Compound  Symmetry  System  Functional  Remark  Result  expt.
orthorhombic Li2CdSnS4  Pmn21  -  a calculation of effective masses (r2SCAN on HSE06+D3's structure, without spin-orbit coupling)  -  distance from the electrons' edge to the other spin's 0.00 eV; electrons' distance to the next band at their edge 0.61 eV; holes' least distance to the next band, among the states near their edge 0.00 eV; hole mass in the lightest direction 1.67 mₑ; hole mass in the heaviest direction 1.84 mₑ; distance from the holes' edge to the other spin's 0.00 eV  -
monoclinic Tl3Pb2Br8  C2/m  -  DFT-HSE06  -  calculated gap of one spin 2.76 eV  -
monoclinic MgNiNpO6  C2/c  -  r2SCAN+U  -  sizes of spin moments (with spin-orbit coupling, Ni) 0.98 μB  -
rhombohedral GST124 (GeSb2Te4)  R3m  -  r2SCAN+rVV10  without LO-TO splitting  highest zone-center phonon frequency 183 cm⁻¹  GeSb2Te4 (alloy, R-3m): highest zone-centre phonon 172.5 cm⁻¹ (film, Raman scattering at 633 nm)
triclinic Ca8PbCu7F32  P1  -  r2SCAN+U  -  volume 12.9 Å³ per atom  -
Cr3Te4  C2/m  -  r2SCAN+rVV10  -  mean Bader basin volume (Cr) 12.6 Å³; mean Bader basin volume (Te) 33.6 Å³  -
monoclinic AgMgGaSe3  Cm  -  strained cells' stresses (r2SCAN+rVV10)  -  longitudinal modulus, as AMSET was given it 76 GPa  -
Y2HfSe5  Pnma  -  DFT-r2SCAN  -  calculated band gap 1.25 eV  -
amorphous 54.6TiO2-36.1HfO2-9.3Al2O3 (mol%)  -  -  DFT-r2SCAN  a learned potential made the glass  static dielectric constant 23.5  -
orthorhombic strontium thioaluminate (SrAl2S4)  Fddd  Sr self-interstitial (Sr_i)  r2SCAN with HSE06 band edges  further charges may be stable  transition level above valence band (+2/+1) 3.58 eV; transition level below conduction band (+2/+1) 1.23 eV  -
vysotskite (PdS)  P42/m  P on S's site, in the growth that favours it most  r2SCAN with HSE06 band edges  -  formation energy with Fermi level in mid gap 0.85 eV  -
tetragonal CsK2PdF5  P4/mbm  -  DFT-r2SCAN  -  mean Bader charge (Cs) 0.90 e; mean Bader charge (K) 0.89 e; mean Bader charge (Pd) 1.04 e; mean Bader charge (F) -0.74 e  -
rhombohedral GaGeSe  R-3m  electrons in the conduction band  HSE06+SOC  -  Seebeck coefficient at 300 K (doping 1e+18 per cm³) -220 μV/K; Seebeck coefficient at 300 K (doping 1e+19 per cm³) -75 μV/K  -
Mg8LaSb6  R-3  As substituting for Sb, 1 in 12  r2SCAN+SOC  -  density of states within about 0.4 eV of the Fermi level 0.225 states/eV per atom  -
trigonal Y5N4  P-3m1  gap: HSE06, wavelength: 365, period: 100, width: 30, height: 150  Meep, on r2SCAN  -  wire-grid extinction ratio at 365 nm 13.1 dB; wire-grid transmittance at 365 nm 74 %  -
GexMg1−xTe (x = 0.933)  R3m  disordered solid solution  r2SCAN+rVV10  -  volume 27.1 Å³ per atom  -